formula  symmetry  case  method  remark  result  observed
CoRuAl2  Fm-3m  -  r2SCAN meta-GGA  -  density 7.21 g/cm^3; decomposition energy (negative if stable) -12 meV atom⁻¹; cohesive energy per atom 5.19 eV per atom; electronic DOS g(EF) 0.32 per eV per atom  -
Heusler ZrCu2Al  Fm-3m  -  r2SCAN meta-GGA  -  E_form -0.39 eV per atom  -
ordered Rb0.5K0.5BiO2  C2  -  DD-RSH-CAM with spin-orbit coupling  -  calculated DD-RSH-CAM minimum direct gap minus fundamental gap 0.00 eV  -
HfTaC2  P4/nmm  -  PET-OMAD-S (machine-learned potential)  -  lowest q = 0 optical phonon frequency ν_opt (minus sign if imaginary) 102.0 1/cm  -
zinc telluride  -  slab cut parallel to the (10-10) plane, ~11 Å thick, outermost Te replaced by Se  HSE06@PBE  -  calculated band gap 2.20 eV  -
B1 hafnium(III) nitride  -  -0.8% [110] uniaxial strain  PET-OMat-S (machine-learned potential)  -  total energy per atom referenced to zero strain 0.668 meV atom⁻¹; σ (uniaxial, tension positive) -2.370 GPa  -
HfNiGe  F-43m  -  DFT (PBEsol)  -  B0 159 GPa  -
CsAuCl3  P4/mbm  -  rev-vdW-DF2  -  density 4.94 g/cm^3; decomposition energy (negative if stable) 6 meV atom⁻¹; electronic DOS g(EF) 0.10 per eV per atom  -
SrCu2As2  I4/mmm  -  r2SCAN meta-GGA  -  solar absorptance αs (flat surface) 52 %; plasmonic quality factor −ε1/ε2 at 633 nm 0.11; R(633 nm) 42 %; luminous transmittance in daylight (10 nm film) 48 %  -
PbZn5P2Br6  Pm  -  r2SCAN+rVV10  -  volume per atom 27.0 Å3/atom  -
Ba3GeWO8  R3m  -  r2SCAN meta-GGA  -  calculated band gap 3.87 eV  -
NiTi2  Fm-3m  -  optB86b-vdW  -  volume per atom 16.2 Å3/atom  NiTi2 (Fd-3m): volume 14.94 Å³/atom (diffraction)
Heusler Cu2TiAl  -  -  r2SCAN meta-GGA  -  density 6.27 g/cm^3; decomposition energy (negative if stable) -40 meV atom⁻¹; cohesive energy per atom 4.35 eV per atom; electronic DOS g(EF) 0.40 per eV per atom  -
Rb2GaBrF4  P4/mmm  -  r2SCAN+rVV10  -  density 4.32 g/cm^3; decomposition energy (negative if stable) 15 meV atom⁻¹; cohesive energy per atom 4.00 eV per atom  -
Bi2ThB2O8  R-3m  -  r2SCAN+rVV10  -  E_form -2.46 eV per atom  -
TaNbSi2C4  P3m1  neutral C vacancy (next to 3 Si and 1 Ta), 32-atom cell  r2SCAN meta-GGA  -  density of states within about 0.4 eV of the Fermi energy 0.411 states/eV per atom  -
GaCrSe3  P-3m1  -  r2SCAN+rVV10 fit to orders  -  spin-wave bandwidth (total-energy mapping method) 130 meV; Curie-Weiss temperature from energy mapping 504 K  -
ordered Ta0.5Nb0.5C  P-6m2  -  r2SCAN meta-GGA  -  bulk resistivity × MFP, directional mean 7.329 10⁻¹⁶ Ω m²; product of resistivity and electron mean free path in the ab plane 6.238 10⁻¹⁶ Ω m²; ρλ along the c-axis 11.28 10⁻¹⁶ Ω m²; Poisson's ratio νH in the Hill approximation 0.322; polycrystalline longitudinal sound velocity 6.476 km s⁻¹; vt (polycrystal) 3.322 km s⁻¹  -
ditellurium iodide  P4/nmm  compare: structure  DFT-LDA  -  DFT-LDA atomic volume 35.28 Å3/atom; LDA formation energy 0.007 eV per atom  Te2I (Pnma): volume 35.98 Å³/atom (diffraction)
rhombohedral Al4C3  R-3m  -0.8% biaxial strain in the (0001) plane  PET-OMat-S (machine-learned potential)  without LO-TO splitting  highest-frequency Γ mode without LO–TO splitting 823 1/cm  unstrained Al4C3 (R-3m): highest zone-centre phonon 864.4 cm⁻¹ (powder, Raman)
TiCu4  I4/m  -  r2SCAN meta-GGA  -  Fermi velocity vF 3.40 10⁵ m/s  -
BaB2O2(OH)2  C2/m  -  r2SCAN, of the electrons alone, at long wavelengths  -  refractive index 1.646; birefringence 0.163  -
BeZnSeTe  P3m1  -0.75% biaxial strain in the (0001) plane  DFT (PBEsol)  without LO-TO splitting  highest-frequency Γ mode without LO–TO splitting 515 1/cm  -
KBaTa2O6  P4/mmm  -  r2SCAN meta-GGA  -  volume per atom 13.2 Å3/atom  -